Calculated properties

formula	space group	case	theory	remark	result	expt.
YPd3 on Ge(111)	-	-	r²SCAN with HSE06 band edges	this method failed its lab check	electron Schottky barrier 0.52 eV; hole Schottky barrier 0.13 eV	-
tetragonal WFeNi2	I4/mmm, no. 139	-	DFT-r2SCAN	-	net magnetization 0.43 Bohr magnetons per atom	-
YScSe3	Pnma	-	DFT-HSE06	-	calculated bandgap 2.16 eV	-
A7 Sb	-	under biaxial strain of -1% in the (11-20) plane	r²SCAN+D3(BJ)-ATM	-	V/N 30.3 Å3/atom	unstrained Sb (R-3m): volume 29.96 Å³/atom (4 K, diffraction)
ThSi2-type BaGe2	I4_1/amd, no. 141	-	DFT-r2SCAN	-	Eliashberg coupling constant λ 0.84; relative contribution of the three lowest phonon branches to λ 23 %; superconducting critical temperature Tc 4.9 K; anisotropic superconducting transition temperature 4.9 K; McMillan Tc 5.1 K; Allen-Dynes superconducting critical temperature 5.3 K	-
orthorhombic GeTe	Pnma, no. 62	hole carriers	HSE06+SOC	-	peak thermoelectric power factor per relaxation time at 300 K 6.2 ×10¹⁰ W/(m K² s); peak thermoelectric power factor per relaxation time at 600 K 19 ×10¹⁰ W/(m K² s); peak thermoelectric power factor per relaxation time at 900 K 35 ×10¹⁰ W/(m K² s)	-
rhombohedral CdNi2TeO6	R3, no. 146	-	r²SCAN+U	-	in-plane (ab) hole effective mass 4.8 mₑ; mh* (∥ c) 11 mₑ	-
tetragonal NbPd2Al	P4/mmm, no. 123	Ge_Al center, 1 out of 8	DFT-r2SCAN	doubtful: the average over energy may be far from the value at the Fermi level itself, and can even change the other way	density of states within about 0.4 eV of the Fermi energy 0.596 states/eV per atom	-
tetragonal MoCuAl	P4/nmm, no. 129	-	HISS	-	calculated bandgap 0.00 eV	-
LiMgHf2Rh4	R-3m	-	DFT-r2SCAN	-	real part of the dielectric function at 633 nm -6.4; optical dielectric constant (imaginary part, 633 nm) 11	-
rhombohedral Na4Ce3YS8	R-3m, no. 166	-	DFT-r2SCAN	-	m(Ce) 0.99 μ_B	-
LiBaThZnSi2	P3m1	-	DFT-r2SCAN	-	average energy of a set of vacancies 1.32 eV	-